CsAgTe2 [C2/m]
functional: r²SCAN+rVV10
total magnetic moment per atom: 0.0 μB/atom

In(101) bonded to rhombohedral perovskite-structured LaAlO3(10−14)
functional: r²SCAN+rVV10 with HSE06 band edges
n-type SBH: 1.22 eV

Co2FeAl [Fm-3m], ε_biax = -1% in the (001) plane
functional: r²SCAN
total magnetic moment per atom: 1.3 μB/atom
experimental value: unstrained Co2FeAl (L2_1 Heusler, partly disordered, Fm-3m): saturation moment per atom = 1.323 μB (SQUID magnetometry)

3C-silicon carbide, Sr_Si
functional: HSE
(2+/+) double donor level above the valence band: 0.47 eV
(2+/+) double donor level below the conduction band: 1.76 eV
(+/0) donor level above the valence band: 1.00 eV
(+/0) donor level below the conduction band: 1.23 eV
(0/-) acceptor level above the valence band: 1.55 eV
(0/-) acceptor level below the conduction band: 0.68 eV

HfMn2B2 [I4/mmm]
functional: r²SCAN
total magnetic moment per atom: 0.0 μB/atom

Ag2MnGeSe4 [Pmn2_1]
functional: r²SCAN+rVV10
density of states effective mass for electrons: 0.18 m₀
300 K effective density of conduction-band states NC: 1.9e+18 per cm³
spacing of the two lowest conduction bands in the spin channel of the CBM: 0.64 eV
hole mass: 0.90 m₀
effective hole mass for density of states calculations: 1.4 m₀
Nv at room temperature: 4.3e+19 per cm³

lithium orthovanadate [C2/m]
functional: HSE
calculated smallest direct gap: 2.435 eV
experimental value: Li3VO4 (Pmn21): optical gap = 3.87 eV (single crystal, UV-visible transmission edge)

V2WMo [Fm-3m], on the lattice of Ta2WMo
functional: OFR2
density of electronic states g(E) within roughly 0.2 eV on either side of the Fermi level: 1.071 states/eV per atom
average band velocity magnitude at EF: 4.535 10⁵ m/s